orthorhombic ordered Hf0.5Ti0.5C (space group Pmmn, No. 59) by r²SCAN -> cell length a 3.176 Å, unit cell dimension b 4.511 Å, c lattice constant 6.342 Å, density ρ 9.150 g/cm^3, mean nearest-neighbor separation 2.212 Å, minimum atomic pair distance r_min 2.185 Å
monoclinic FeCoPd4Ni5 intermetallic (space group Cm, No. 8), -3% isotropic strain within the (001) plane by GGA-PBEsol -> cell length a 12.71 Å, unit cell dimension b 3.538 Å, c lattice constant 5.994 Å, density ρ 10.65 g/cm^3, mean nearest-neighbor separation 2.460 Å, shortest Co–neighbor distance in the first coordination shell 2.429 Å
monoclinic KBPO4F (space group Cc, No. 9), Ga-for-B substitution, 1 of 6 replaced by HSE -> cell length a 4.407 Å, unit cell dimension b 8.063 Å, c lattice constant 12.45 Å, mean dopant-site bond length (CN = 4) 1.797 Å, volume change per atom 4.323 %
Pb3HgSeTe3 (space group Amm2) by r²SCAN -> cell length a 4.573 Å, unit cell dimension b 12.25 Å, c lattice constant 9.634 Å, density ρ 7.900 g/cm^3, mean nearest-neighbor separation 2.917 Å
brucite (Mg(OH)2) by HSE06+D3 -> cell length a 3.119 Å, c lattice constant 4.582 Å; vs experiment: a = 3.13, c = 4.74 Å (brucite)
rock-salt TmTe (space group Fm-3m, No. 225), 4f electrons treated as valence by r2SCAN+U -> cell length a 6.372 Å; vs experiment: a = 6.34 Å (NaCl type)
MnPO4 (space group Pnma), Ti substituting for Mn, 12.5% Ti by r²SCAN (remark: not the ground state) -> cell length a 9.717 Å, unit cell dimension b 5.938 Å, c lattice constant 4.828 Å, mean dopant-site bond length (CN = 4) 1.922 Å, volume change per atom 0.529 %
rhombohedral BeZn4S4Te (space group R3m, No. 160), -3.6% uniaxial strain parallel to [11-20] by HSE -> cell length a 3.869 Å, c lattice constant 47.86 Å, density ρ 4.339 g/cm^3, mean nearest-neighbor separation 2.295 Å, shortest Be–neighbor distance in the first coordination shell 2.080 Å, largest Be–ligand distance in the first coordination shell 2.379 Å
CuAlTe2 (space group I-42d) by HSEsol -> cell length a 6.006 Å, c lattice constant 11.895 Å; vs experiment: a = 5.976, c = 11.8 Å (chalcopyrite, 298 K)
YInSc2Te2 (space group P4mm), -0.8% biaxial strain in the (001) plane by r²SCAN -> cell length a 4.396 Å, c lattice constant 8.167 Å, density ρ 5.776 g/cm^3, mean nearest-neighbor separation 3.033 Å, shortest In–neighbor distance in the first coordination shell 3.195 Å, largest In–ligand distance in the first coordination shell 3.963 Å
TaCo2 (space group Fd-3m), -4.5% uniaxial strain along [111] by GGA-PBEsol -> cell length a 6.604 Å, density ρ 13.82 g/cm^3, mean nearest-neighbor separation 2.410 Å, shortest Co–neighbor distance in the first coordination shell 2.289 Å, largest Co–ligand distance in the first coordination shell 2.379 Å, ⟨ε⊥⟩ 1.300 %; vs experiment: unstrained TaCo2 (α, MgZn2 type, P63/mmc): density = 12.73 g/cm³ (X-ray density, X-ray diffraction); unstrained TaCo2 (MgCu2 type (C15), Fd-3m): a = 6.732 Å
orthorhombic potassium niobium sulfide (KNbS3) (space group Amm2, No. 38), -3.6% uniaxial strain parallel to [001] by GGA-PBEsol -> cell length a 4.716 Å, unit cell dimension b 6.921 Å, c lattice constant 6.916 Å, density ρ 3.357 g/cm^3, mean nearest-neighbor separation 2.479 Å, largest Nb–ligand distance in the first coordination shell 2.427 Å
orthorhombic La4FeSb2S10 (space group Pbcm, No. 57) by BLYP -> cell length a 15.559 Å, unit cell dimension b 7.913 Å, c lattice constant 13.520 Å; vs experiment: a = 15.066, b = 7.59, c = 13.341 Å (293 K, diffraction, on the paper's own axes)
monoclinic PbCd2SeTe2 (space group Cm, No. 8) by r²SCAN -> cell length a 15.44 Å, unit cell dimension b 4.541 Å, c lattice constant 6.646 Å, density ρ 5.825 g/cm^3, mean nearest-neighbor separation 2.786 Å, ∠(a, c) of the conventional cell 110.4 °
pyrochlore La2Zr2O7 by BLYP -> cell length a 10.973 Å; vs experiment: a = 10.793 Å (298 K)
monoclinic Cu3Ni3Sn2 intermetallic (space group Pm, No. 6), -2.4% isotropic strain within the (010) plane by r²SCAN -> cell length a 4.570 Å, unit cell dimension b 4.374 Å, c lattice constant 5.141 Å, density ρ 9.762 g/cm^3, mean nearest-neighbor separation 2.546 Å, shortest Cu–neighbor distance in the first coordination shell 2.532 Å
full-Heusler Co2FeGa by r²SCAN -> cell length a 5.677 Å; vs experiment: a = 5.741 Å (polycrystal, 295 K, powder X-ray diffraction)
monoclinic zirconium cobalt nickel silicide (Zr2CoNiSi2) (space group C2/m, No. 12), +0.75% uniaxial strain parallel to [100] by r²SCAN -> cell length a 9.701 Å, unit cell dimension b 3.590 Å, c lattice constant 5.088 Å, density ρ 6.678 g/cm^3, mean nearest-neighbor separation 2.465 Å, shortest Co–neighbor distance in the first coordination shell 2.320 Å
trigonal Pt2Al3 intermetallic (space group P-3m1, No. 164), -1.2% uniaxial strain parallel to [0001] by r²SCAN -> cell length a 4.220 Å, c lattice constant 5.132 Å, density ρ 9.884 g/cm^3, mean nearest-neighbor separation 2.496 Å, shortest Al–neighbor distance in the first coordination shell 2.475 Å, largest Al–ligand distance in the first coordination shell 3.034 Å; vs experiment: unstrained Pt2Al3 (hexagonal, P-3m1): a = 4.209 Å; unstrained Pt2Al3 (phase not stated): density = 9.862 g/cm³ (phase stable below 1794 K, X-ray)
Pb4SSeTe2 (space group R-3m), P substituting for Se, 1 in 4 by r²SCAN -> cell length a 4.425 Å, c lattice constant 43.65 Å, mean dopant-site bond length (CN = 6) 2.962 Å, volume change per atom -1.394 %
hexagonal Ga2AlN2P (space group P63mc, No. 186), -4.5% uniaxial strain parallel to [1-100] by r2SCAN+rVV10 -> cell length a 3.283 Å, c lattice constant 16.95 Å, density ρ 4.595 g/cm^3, mean nearest-neighbor separation 1.976 Å, shortest Ga–neighbor distance in the first coordination shell 1.945 Å, largest Ga–ligand distance in the first coordination shell 2.032 Å
tetragonal strontium rhodium iridium germanide (SrRhIrGe2) (space group I-4m2, No. 119) by r²SCAN -> cell length a 4.194 Å, c lattice constant 10.85 Å
trigonal Ga3P2As (space group P3m1, No. 156), +3% isotropic strain within the (0001) plane by r²SCAN -> cell length a 4.021 Å, c lattice constant 9.450 Å, density ρ 4.342 g/cm^3, mean nearest-neighbor separation 2.390 Å, shortest As–neighbor distance in the first coordination shell 2.452 Å, largest As–ligand distance in the first coordination shell 2.460 Å
triclinic SiGe3N4O2 (space group P1, No. 1), +4.5% isotropic strain within the (001) plane by HSE -> cell length a 5.280 Å, unit cell dimension b 5.669 Å, c lattice constant 5.331 Å, density ρ 3.925 g/cm^3, mean nearest-neighbor separation 1.742 Å, shortest N–neighbor distance in the first coordination shell 1.746 Å
orthorhombic Zr2CN (space group Pnnm, No. 58) by r²SCAN -> cell length a 5.561 Å, unit cell dimension b 5.597 Å, c lattice constant 3.232 Å, density ρ 6.882 g/cm^3, mean nearest-neighbor separation 2.315 Å
rhombohedral In2Ga2BAs5 (space group R3m, No. 160) by r²SCAN -> cell length a 4.022 Å, c lattice constant 49.81 Å, density ρ 5.387 g/cm^3, mean nearest-neighbor separation 2.384 Å
CrSi (space group P213), +1.5% biaxial strain in the (111) plane by r²SCAN -> cell length a 4.588 Å, density ρ 5.510 g/cm^3, mean nearest-neighbor separation 2.297 Å, shortest Cr–neighbor distance in the first coordination shell 2.275 Å, largest Cr–ligand distance in the first coordination shell 2.866 Å, out-of-plane strain ε⊥ for the (111) orientation -1.020 %; vs experiment: unstrained CrSi (B20, P213): density = 5.38 g/cm³; unstrained CrSi (cubic B20, P213): a = 4.629 Å (X-ray diffraction)